DFT results

crystal; space group; case; functional; result; measured
TlTaF6; R-3m; -; G0W0+BSE; "binding energy of the lowest direct exciton 2.976 eV; energy of the lowest bright exciton 7.367 eV; refractive index at 589 nm with excitons 1.538"; -
CsTl2Sb2Cl9; P-3m1; -; r²SCAN+rVV10; "energy above hull 24 meV/atom; cohesive energy 2.96 eV/atom; density 4.31 g/cm³; formation energy with spin-orbit coupling -1.293 eV/atom"; -
BiTiNbO6; P1, #1; -; r2SCAN; "electrons per atom (filled shells, Bi 6s) 1.8; band centre from the valence band top (filled shells, Bi 6s) -7.82 eV; electrons per atom (filled shells, Bi 6p) 1.2; band centre from the valence band top (filled shells, Bi 6p) -3.93 eV; electrons per atom (filled shells, Ti 3d) 2.0; band centre from the valence band top (filled shells, Ti 3d) -3.41 eV"; -
Mg3As2; I41/acd; -; HSE06; computed band gap 1.93 eV; Mg3As2 (cubic, Ia-3): band gap = 2.6 eV
(101)-oriented Cu4Ga3AlTe8 surface; P-4, #81; -; r²SCAN+rVV10; surface energy 0.66 J/m²; -
Ti5In6; Immm; -; r2SCAN; net moment 0.00 μB per atom; -
CsIn2MoF8; P-1, #2; -; r²SCAN+U; "mean Bader basin volume (Cs) 37.4 Å³; mean Bader basin volume (In) 18.4 Å³; mean Bader basin volume (Mo) 12.8 Å³; mean Bader basin volume (F) 16.4 Å³"; -
T-gadolinium tantalate; -; -; r2SCAN; volume 12.8 Å³ per atom; GdTaO4 (P2/c): volume = 12.61 Å³/atom (diffraction)
Rb2PdWS4; Fddd; -; r²SCAN+rVV10; "energy above hull 15 meV/atom; cohesive energy 4.36 eV/atom; density 4.52 g/cm³; formation energy with spin-orbit coupling -1.003 eV/atom"; -
KFeCrS3; P2_1/m, #11; -; r2SCAN; "nearest neighbours (Fe–S) 2.24 Å; nearest neighbours (Cr–S) 2.38 Å; nearest neighbours (K–S) 3.14 Å"; -
SiAlOxNy glass (Si:Al = 56:44, O:N = 89:11); -; -; a learned potential; "density 2.575 g/cm³; number density 76.861 atoms/nm³; mean coordination of the cations 4.108"; -
Ca2Au4SnGe3; P-4m2; -; r2SCAN; "electrons per atom (filled shells, Au 5d) 9.6; band centre from the Fermi level (filled shells, Au 5d) -5.16 eV; electrons per atom (filled shells, Sn 5s) 1.6; band centre from the Fermi level (filled shells, Sn 5s) -7.39 eV; electrons per atom (filled shells, Sn 5p) 2.9; band centre from the Fermi level (filled shells, Sn 5p) -3.53 eV"; -
β-silicon nitride; -; C–C complex (CSi–CN); HSE06; "metastable transition level above valence band (-1/-2) 4.83 eV; metastable transition level below conduction band (-1/-2) 0.94 eV; metastable transition level above valence band (-2/-3) 4.59 eV; metastable transition level below conduction band (-2/-3) 1.18 eV"; -
NiCu2Al4; I4/mmm, #139; -; r2SCAN; "states at the Fermi level per eV per atom of its element (Ni 3d) 0.27; states at the Fermi level per eV per atom of its element (Cu 3d) 0.052; states at the Fermi level per eV per atom of its element (Al 3p) 0.20"; -
lanthanum vanadate (LaVO4); P2_1/c, #14; As-on-O substitution (As(O)) (site 1 of 4), 1/16 substitution; PBEsol; substitution energy 6.26 eV; -
Ag3TcCl8; C222, #21; -; r²SCAN+rVV10; "electrons per atom (filled shells, Ag 4d) 9.8; band centre from the Fermi level (filled shells, Ag 4d) -2.56 eV; electrons per atom (filled shells, Tc 4d) 5.1; band centre from the Fermi level (filled shells, Tc 4d) -3.67 eV; electrons per atom (filled shells, Cl 3p) 5.4; band centre from the Fermi level (filled shells, Cl 3p) -3.10 eV"; -
ZnBeTe2; Pmn2_1, #31; p-type carriers; r²SCAN with spin–orbit coupling; "Seebeck coefficient at 900 K (doping 1e+18 per cm³) 573 μV/K; Seebeck coefficient at 900 K (doping 1e+19 per cm³) 378 μV/K; Seebeck coefficient at 900 K (doping 1e+20 per cm³) 203 μV/K; Seebeck coefficient at 900 K (doping 1e+21 per cm³) 77 μV/K"; -
wurtzite gallium nitride; -; vacancy–Fe complex (VN–FeGa); r2SCAN; "binding energy (positive if they attract) (Fe_Ga(0) + v_N(+3) → Fe_Ga–v_N(+3)) 0.15 eV; binding energy (positive if they attract) (Fe_Ga(0) + v_N(+2) → Fe_Ga–v_N(+2)) 0.45 eV; binding energy (positive if they attract) (Fe_Ga(0) + v_N(+1) → Fe_Ga–v_N(+1)) 0.18 eV; binding energy (positive if they attract) (Fe_Ga(-1) + v_N(+1) → Fe_Ga–v_N(0)) 1.51 eV; binding energy (positive if they attract) (Fe_Ga(-1) + v_N(0) → Fe_Ga–v_N(-1)) 2.24 eV"; -
Ga5IrSi3O15; P-1, #2; -; HSE06; "computed least direct gap 3.34 eV; computed band gap with spin-orbit coupling 3.13 eV; density 5.19 g/cm³; energy above competing phases 46 meV/atom"; -
RbPd2Se3; P-3m1, #164; -; r²SCAN with spin–orbit coupling; "valence spin splitting 0.00 meV; valence spin splitting coefficient α 0.00 eV Å; conduction spin splitting 0.00 meV; conduction spin splitting coefficient α 0.00 eV Å"; -
Ti2Mn3Si; P63/mmc; -; r2SCAN; net moment 0.20 μB per atom; -
InGaSe3; P63/mmc; -; MACE-MPA-0 (machine-learned potential); lowest optical phonon at the zone centre (negative if imaginary) -90.33 cm⁻¹; -
LaIrO5; P-1; neutral La vacancy, La-rich; r2SCAN; unrelaxed formation energy 13.44 eV; -
Fe3RuB16; P2/m; -; r2SCAN; "shear modulus 190 GPa; Young's modulus 464 GPa"; -